Calculated properties

r²SCAN+rVV10 run on C1 Sb1 Y3(2 1 0) surface (P4/mbm) finished: γ_surf = 1.20 J m⁻²
r²SCAN+rVV10 run on Ag1 Cu1 P1 Se4 (I-4) finished: EFG tensor eigenvalue V_zz for Ag = 2.54 ×10²¹ V/m², η_Q(Ag) = 0.00, EFG tensor eigenvalue V_zz for Cu = -1.32 ×10²¹ V/m², η_Q(Cu) = 0.00, unsigned quadrupole coupling constant (QCC) of Cu = 7.03 MHz, highest nuclear quadrupole resonance frequency of copper = 3.52 MHz
r²SCAN+rVV10 run on Ba2Cu2Si (R-3m) finished: ⟨V_Bader⟩(Ba) = 41.2 Å³, ⟨V_Bader⟩(Cu) = 16.5 Å³, ⟨V_Bader⟩(Si) = 21.4 Å³
r²SCAN+rVV10 shifted to the HSE06 gap run on Cs2AuCl5 (I4mm) finished: refractive index for 589 nm light polarised normal to the c axis = 3.82, index of refraction for c-polarized light (589 nm) = 2.65
r²SCAN+rVV10 with HSE06 band edges run on rock-salt CaSe (Fm-3m), Mn on Ca's site finished: (0/+) charge transition level above the VBM = 0.22 eV, (0/+) charge transition level below the CBM = 2.75 eV
r2SCAN run on Ga1 Pr1 Pt1 (Pnma) finished: absorptive part of the interband relative permittivity at 3 eV = 9.4, absorptive part of the interband relative permittivity at 5 eV = 8.5
r2SCAN run on Ca6 Ga5 Zn1 (Cmmm) finished: elastic stiffness constant C44 = 44.8 GPa, elastic stiffness constant C55 = 44.9 GPa, elastic stiffness constant C66 = 14.7 GPa
r2SCAN run on Ti4Rh5In (P4/mmm) finished: absorptive part of the interband relative permittivity at 3 eV = 21, absorptive part of the interband relative permittivity at 5 eV = 12
r2SCAN run on Nb1 Ru5 Si4 (P4/mmm) finished: first-neighbor distance r(Ru–Si) = 2.45 Å, first-neighbor distance r(Nb–Ru) = 2.81 Å
HSE06 run on Zn3Be2S5 (P21) finished: V/N = 17.5 Å³ per atom
r²SCAN+rVV10 run on amorphous Si48Y36Al16 oxide (remark: a learned potential made the glass) finished: Cahill-Pohl lower limit to the thermal conductivity at 300 K = 1.1 W/m·K, high-temperature k_min from the Cahill model = 1.3 W/m·K, longitudinal sound velocity v_l = 6.13 km/s, shear wave speed = 3.32 km/s
r2SCAN run on Al1 Ca2 Ir3 Si4 (P-4m2) finished: unsigned quadrupole coupling constant (QCC) of Al = 1.47 MHz, highest nuclear quadrupole resonance frequency of aluminum = 0.442 MHz
r2SCAN run on Heusler Co2FeGe(1 1 0) surface (Fm-3m) finished: work function Φ = 4.74 eV
r2SCAN run on full-Heusler MnCo2Sn, +2.25% shear deformation between [110] and [001] finished: lowest zone-center optical phonon frequency (negative if imaginary) = 203.2 cm^-1
LDA run on Cu1 Ni4 Pt5(1 1 0) surface (P4/mmm), film 5.7 angstroms in thickness finished: work function Φ = 5.41 eV
r²SCAN+rVV10 run on LaZnPO (P4/nmm), (100) surface, 6.0 Å film finished: E_vac − E_CBM = 3.04 eV
r²SCAN+SOC run on PdBiAs (P213), (001) surface, 12.7 Å film finished: N(E) within ~0.2 eV of E_F = 0.373 states/eV per atom
r²SCAN+U run on Ge1 Mn1 O5 Pr1 (P-1), for T = 600 K finished: frequency at 50% cumulative lattice thermal conductivity = 57 cm^-1, frequency at 90% cumulative lattice thermal conductivity = 263 cm^-1
r²SCAN+rVV10 with HSE06 band edges run on F-43m CdS(100) on P-4m2 AlInP2(001) [zincblende (100)], fit 4 (remark: not checked against measurements) finished: valence band offset (film relative to the substrate) = -0.60 eV, conduction band offset (film relative to the substrate) = -0.68 eV
HSE06 run on KSrBr3 (Cmcm), Se substituting for Br (next to 2 K and 2 Sr), 1 in 18 finished: lattice parameter a = 4.452 Å, length of lattice vector b = 14.70 Å, c lattice constant = 11.18 Å, ⟨d⟩ from the doped site to its 4 NNs = 3.240 Å, relative change in volume per atom = 0.532 %
r2SCAN run on In1 Ir3 Na4 S8 (R-3m) finished: basal-plane hole effective mass = 1.6 mₑ, effective mass of holes in the c direction = 2.4 mₑ
r²SCAN+rVV10 run on hexagonal CdSe(11-20) with a Ca2Ta2O7(100) overlayer finished: work of separation = 0.84 J m⁻², minimum interfacial distance = 2.26 Å, interface dipole = 0.14 eV
HSE06 with spin–orbit coupling run on kawazulite (Bi2Te2Se), n-type carriers finished: peak thermoelectric power factor per relaxation time at 900 K for a thermopower magnitude of 100 μV/K or more = 15 ×10¹⁰ W/(m K² s)
PBEsol run on Rb2CdO2 (Pbcn), (001) surface, 9.4 Å film finished: E_vac − E_CBM = 1.94 eV
HSE06 run on Ca2NH (P-3m1) finished: theoretical minimum direct band gap = 2.730 eV
HSE06 run on Ga2 Mg1 Pt2 Zn2 (R-3m), Ni substitutional on Pt, 1 of 8 replaced finished: energy of substitution = 1.33 eV
r²SCAN with spin–orbit coupling run on AuTeI (P21/c) finished: valence-band spin splitting Δ_v = 0.00 meV, linear-in-k valence-band spin-splitting parameter = 0.00 eV Å, conduction band spin-splitting energy = 0.00 meV, conduction-band spin-splitting coefficient α = 0.00 eV Å
PBEsol, with HSE06's band energies run on Al3 In1 P4 (P-43m), carriers: holes finished: hole mobility along the highest-mobility axis (full matrix elements) = 92 cm²/(V s), hole weighted mobility μ_w (mobility × DOS mass^(3/2)) = 180 cm²/(V s), momentum relaxation time τ_m for holes = 39 fs, magnitude of the thermoelectric power α for hole doping of 10¹⁸ cm⁻³ within that model = 510 uV/K, acoustic-phonon contribution to the hole resistivity, to the nearest 5% = 25 %, m*_DOS,h (HSE06 bands) = 1.55 mₑ
PBEsol run on B2 Ta1 (I4_1/amd) finished: lowest zone-center optical phonon frequency (negative if imaginary) = 148.3 cm^-1, e-ph resistivity at 300 K (I ∥ ab) = 8.064 μΩ·cm, c-axis resistivity due to electron-phonon scattering at 300 K = 8.829 μΩ·cm, λ = 0.688, electronic mean free path ℓ at 300 K = 7.630 nm; vs expt.: B2 Ta1 (P6/mmm): resistivity = 14 μΩ cm (295 K, handbook value); B2 Ta1 (hexagonal, P6/mmm): resistivity = 37 μΩ cm
r²SCAN+U run on Cr2 Mg1 O4 (Cmcm) finished: √⟨u_a²⟩ of O at 298 K = 0.065 Å, square root of the b-axis mean-square displacement of O at 298 K = 0.064 Å, rms vibrational amplitude of oxygen in the c direction at 298 K = 0.071 Å
r²SCAN+rVV10 run on ScN(100) with a tetragonal ZrO2(001) overlayer finished: work of separation = 1.85 J m⁻², minimum interfacial distance = 2.06 Å, interface dipole = 1.57 eV
r²SCAN+U+rVV10 run on Cr3 O6 V1 (R-3) finished: modulus of rigidity (G) = 114 GPa, E = 296 GPa